Computed values

Formula	Symmetry	System	Functional	Remark	Theoretical band gap [eV]	measured
tetragonal CuInSiTe4	I-4, no. 82	-	DFT-HSE06	-	1.93	-
BeCN2	I-4m2	-	DFT-HSE06	-	5.01	-
orthorhombic KU2Se6	Immm, no. 71	-	HISS	-	0.00	-
cubic YPo	Fm-3m, no. 225	(001) surface, 12.5 Å film	DFT-PBEsol	-	0.00	-
Sr4Ti3O10	I4/mmm	-	r²SCAN+U+rVV10	-	2.46	Sr4Ti3O10 (I4/mmm): band gap 3.39 eV (film, 49.3 nm, in the basal plane, ellipsometry and reflectivity)
Ca4CrCo2C5	C2/m	-	DFT-HSE06	-	0.00	-
monoclinic Cs2SnCl4Br2	C2/m, no. 12	-	DFT-r2SCAN	-	2.58	-
Ca2FeO4	Cmce	-	DFT-HSE06	-	0.00	-
RuPdSi4	R-3m	-	HSE03	-	0.00	-
MgCdZn2S4	I-42m	-	DFT-HSE06	-	3.22	-
monoclinic Cd4MgBeSe5Te	Cm, no. 8	-	r²SCAN+D3(BJ)	-	1.39	-
orthorhombic GaAl2B2P4N	Imm2, no. 44	-	DFT-HSE06	-	1.15	-
tetragonal barium triselenide	P-42_1m, no. 113	-	GW (G0W0@r²SCAN)	-	2.28	band gap 1.6 eV (powder, optical absorption edge)
monoclinic Sr6SeTe5	C2/m, no. 12	-	DFT-r2SCAN	-	2.21	-
SiS2	Pnnm	-	r²SCANh	-	1.63	-
rhombohedral CuZr2N	R3m, no. 160	-	DFT (LDA)	-	0.00	-
tetragonal Pt5Ni2	I4/mmm, no. 139	-	DFT-r2SCAN	-	0.00	-
monoclinic InSeF	C2/m, no. 12	2D sheet, 1 layer	HSEsol	-	2.82	-
hexagonal ScSH	P-6m2, no. 187	(11-20) surface, 8.7 Å film	DFT-HSE06	-	2.42	-
tetragonal C14H12O8Zn2	I4_1/a, no. 88	-	r²SCAN+rVV10	-	4.78	-
cubic K2ThIrO6	Fm-3m, no. 225	-	DFT-HSE06	-	1.28	-
tetragonal zinc(II) oxide	I4cm, no. 108	-	DFT-HSE06	-	2.66	ZnO (phase not stated): band gap 3.37 eV (intrinsic ZnO)
monoclinic Pd7Cu2	C2/m, no. 12	-	DFT-r2SCAN	-	0.00	-
cubic HfTaF6	Fm-3m, no. 225	-	DFT-PBEsol	doubtful: a missing or small moment may come from starting with too little spin, or none	0.00	-
CsAlSe2	C2/c	-	DD-r²SCANH with spin-orbit coupling	-	4.90	-
monoclinic K2TlAs	P2_1/m, no. 11	-	DFT-HSE06	-	0.90	-
tetragonal ZnTl2	I4/mcm, no. 140	on the lattice of ZnIn2	HSE12s+SOC	-	0.00	-
orthorhombic Cs2MnAlS4	Fddd, no. 70	-	DFT-HSE06	-	1.29	-
orthorhombic Ca3Ru2Ga9	Immm, no. 71	-	DFT-r2SCAN	-	0.00	-
Ra3Te2Se	P-3m1	-	r²SCAN+rVV10	-	2.18	-
rock-salt CaO	Fm-3m	-	DFT-HSE06	-	5.32	band gap 6.9 eV (direct, from optical data)
NaLiGe2Cl6	R3	-	DFT-HSE06	-	4.60	-